DFT results

Cd0.3125Mg0.6875S0.625Te0.375/Hg0.5625Zn0.4375Se interface, coherently strained to (001)-oriented Hg0.5625Zn0.4375Se / HSE06 with spin–orbit coupling / CBO (Hg0.5625Zn0.4375Se relative to Cd0.3125Mg0.6875S0.625Te0.375): -1.334 eV / VBO (Cd0.3125Mg0.6875S0.625Te0.375 relative to Hg0.5625Zn0.4375Se): -0.183 eV / calculated band gap of Cd0.3125Mg0.6875S0.625Te0.375: 2.209 eV / calculated band gap of Hg0.5625Zn0.4375Se: 0.692 eV
Pt3VTa2 (Pmma, No. 51) / r2SCAN / Ta 5d PDOS at E_F (states/eV/Ta atom): 0.56 / V 3d PDOS at E_F (states/eV/V atom): 0.73 / Pt 5d PDOS at E_F (states/eV/Pt atom): 0.27
SrTa2O6 (P4/mmm) / r2SCAN / mean atomic volume: 14 Å³/atom [measured: SrTa2O6 (Pnma): volume 13.12 Å³/atom (diffraction)]
Ba3Si2 (P4_32_12, No. 96) / r2SCAN / mean atomic volume: 34 Å³/atom
V2CuBaNa2O8 (C2/c, No. 15) / r2SCAN / E_above_hull: 1 meV atom⁻¹ / atomisation energy per atom: 5.30 eV/atom / D_calc: 4.24 g/cm3
InCo2Sc (P4/mmm, No. 123) / HSE06 / mean density of states in a window of roughly ±0.4 eV centred on E_F: 0.237 states/eV per atom
Cu2(AsO4)Cl (P21/m) / r2SCAN / effective mass of electrons: 12.00 m₀
CsBr2 (I4/mmm) / r²SCAN+rVV10 shifted to the HSE06 gap / calculated excess of the optical onset over the energy gap: 0.01 eV / direct optical absorption onset E_onset at 10 μm⁻¹: 2.63 eV / α_direct at λ = 589 nm: 0.00 per μm / maximum theoretical PV efficiency for a 0.5-micrometer-thick absorber (direct absorption only): 10.2 %
Sc2Pr2BaO7 (P4_2/mnm, No. 136) / r²SCAN shifted to the HSE06 gap (remark: 4f levels left out) / direct optical absorption onset E_onset at 1 μm⁻¹: 5.79 eV / calculated excess of the optical onset over the energy gap: 0.61 eV / direct optical absorption onset E_onset at 10 μm⁻¹: 6.15 eV / α_direct at λ = 589 nm: 0.00 per μm / maximum theoretical PV efficiency for a 0.5-micrometer-thick absorber (direct absorption only): 0.0 %
double perovskite MnNiSm2O6 / r²SCAN+U / mean atomic volume: 11 Å³/atom
MoW6Ta5 (Immm, No. 71) / r2SCAN / Re(ε) at 633 nm: -4.3 / ε_2 at 633 nm: 19
CoV6As (Pm-3, No. 200) / r2SCAN / magnetization M: 0.3 μ_B/atom
glassy Hf33.33O66.67, P on the O site, mean across sites / HSE06 (remark: this method failed its lab check; a learned potential made the glass) / E(0/1+) - E_VBM: 4.07 eV / E_CBM - E(0/1+): 1.54 eV / E(1-/0) - E_VBM: 2.98 eV / E_CBM - E(1-/0): 2.64 eV / E(1-/1+) - E_VBM: 3.53 eV / E_CBM - E(1-/1+): 2.09 eV
Ag2RhSc (I4/mmm, No. 139) / PET-OMat-S (machine-learned potential) / bulk modulus K: 116 GPa
zincblende GaN (F-43m, No. 216) / r2SCAN / lattice parameter along the a axis: 4.498 Å [measured: a = 4.52 Å (3C, 298 K)]
W7Ti (Im-3m, No. 229) / r2SCAN / free-carrier plasma frequency: 5.8 eV / root-mean-square Fermi velocity: 0.79 ×10⁶ m/s / ω_log: 19 meV / Allen–Dynes root-mean-square phonon frequency ω_2: 22 meV / product λ⟨ω²⟩ of electron-phonon coupling strength and mean-square phonon energy: 84 meV² / phonon energy at which the cumulative electron-phonon coupling λ(ω) reaches half its total: 20 meV
Ag2RhSr2 (C2/m, No. 12) / r2SCAN / g(E_F): 0.41 per eV per atom
CuBaO2Br (Cmcm, No. 63) / r²SCAN shifted to the HSE06 gap / long-wavelength refractive index: 1.94 / electronic contribution to the dielectric constant: 3.78 / index of refraction at 589 nm: 2.03 / long-wavelength Δn: 0.380 / birefringence Δn at 589 nm: 0.483 / ν_d: 12
SnPt6Ta (P4/mmm, No. 123) / rSCAN / mean density of states in a window of roughly ±0.2 eV centred on E_F: 0.486 states/eV per atom
V6BaO11 (P6_3/mmc, No. 194) / SCAN / ΔE_f: -2.8 eV/atom
SrMgO2 (R-3m) / r2SCAN (remark: without LO-TO splitting) / top zone-centre optical mode: 502 cm-1
Ni3Sn4(100)/CdP2(100) junction / r²SCAN+rVV10 / shortest interatomic distance across the interface: 2.11 Å
Bi2Ir (P2_1/c, No. 14) / r²SCAN+rVV10 / elastic modulus c11: 181 GPa / elastic modulus c12: 70.1 GPa / elastic modulus c13: 67.4 GPa / elastic modulus c22: 229 GPa / elastic modulus c23: 59.9 GPa / elastic modulus c33: 181 GPa
HfMgP2 (R-3m, No. 166) / r2SCAN / Re(ε) at 633 nm: 2.8 / ε_2 at 633 nm: 27
Ga7ZnAg4 (P-3m1, No. 164) / r2SCAN / calculated band gap E_g: 0.0 eV
AgTeSe (P1) / r²SCAN+rVV10 / in-plane electron mass: 0.22 m₀ / electron density-of-states effective mass: 0.32 m₀ / effective density of states in the conduction band at 300 K: 4.6e+18 cm⁻³ / CB1–CB2 separation: 0.32 eV / effective mass (holes): 0.61 m₀ / in-plane hole effective mass m*_h,∥: 1.5 m₀
Ni5Co6Fe (Immm, No. 71) / r²SCAN with spin–orbit coupling / spin magnetisation: 1.58 T
MnLiP (P4/nmm, No. 129) / r²SCAN shifted to the HSE06 gap / calculated excess of the optical onset over the energy gap: 0.41 eV / direct optical absorption onset E_onset at 10 μm⁻¹: 2.21 eV / α_direct at λ = 589 nm: 8.7 per μm / maximum theoretical PV efficiency for a 0.5-micrometer-thick absorber (direct absorption only): 19.0 %
Sn6O (P-31m, No. 162) / r²SCAN-L / mean atomic volume: 25 Å³/atom
Cu3ZrTe4 (P-43m) / r²SCAN+rVV10 / average net Bader charge per Cu atom: 0.10 e / average net Bader charge per Zr atom: 1.65 e / average net Bader charge per Te atom: -0.49 e
Sn4IrNiCa2 (Amm2, No. 38) / r2SCAN / electric field gradient V_zz at Ni: 2.54 ×10²¹ V/m² / asymmetry parameter of the electric field gradient at Ni: 0.16 / Ni quadrupolar coupling magnitude: 9.95 MHz / position of the highest-frequency peak in the nickel NQR spectrum: 5.00 MHz
LiNaSiF6 (P312, No. 149), calculated at 300 K / r2SCAN / median free path ℓ of the phonons that carry heat: 9.6 nm / median group velocity v_g of the heat carriers: 2.5 km/s / median relaxation time τ of the heat carriers: 4.4 ps